Computed values

## LiAgBa2Te2F2 (space group P-4m2), on the lattice of LiAgPb2Te2F2
PET-MAD-S 1.6 (machine-learned potential) results
bulk modulus K: 65 GPa

## CaAgBr$_4$ (space group P2$_1$/c)
r2SCAN+rVV10 shifted to the HSE06 gap results
calculated blueshift of the absorption onset from the bandgap: 0.06 eV
direct absorption edge (α = 10 μm⁻¹): 1.28 eV
α at 589 nm (direct transitions only): 9.3 per μm
ideal solar conversion efficiency of a 0.5 micron thick PV cell without phonon-assisted absorption: 29.0 %

## gallium niobate (space group C2/m)
DD-r2SCANH with spin-orbit coupling results
smallest vertical gap relative to the band gap E$_g$, both from DD-r2SCANH: 0.30 eV

## Ti$_5$Mo$_2$Rh (space group Pbam)
DFT (r2SCAN) results
3d-projected electron count per Ti site in the occupied bands: 2.8
centroid of the occupied Ti 3d PDOS (E$_F$ = 0): -1.73 eV
4d-projected electron count per Mo site in the occupied bands: 5.6
centroid of the occupied Mo 4d PDOS (E$_F$ = 0): -1.84 eV
4d-projected electron count per Rh site in the occupied bands: 8.3
centroid of the occupied Rh 4d PDOS (E$_F$ = 0): -3.50 eV

## Cr4SnSe8 (space group R-3m), neutral Cr vacancy (site 1 of 2), 26-atom cell
DFT-PBEsol results
mean radial displacement of the defect's first coordination shell (positive outward): -0.059 Å
largest atomic shift in the host crystal: 0.362 Å

## antifluorite magnesium silicide
DFT (r2SCAN) results
volume: 21.1 Å3/atom
experiment: volume = 21.34 Å³/atom (diffraction)

## Sc$_7$Sb$_3$Te$_6$ (space group P-31m), H interstitial defect
r2SCAN+rVV10 results
binding energy of a single interstitial H atom: -0.96 eV
relaxation volume Ω$_{rel}$ of an interstitial hydrogen atom: 0.4 Å3
change in total magnetic moment of the cell on adding one H atom: 0.00 Bohr magnetons

## Li2CeAs2 (space group P-3m1)
DFT (r2SCAN) results
volume: 21.5 Å3/atom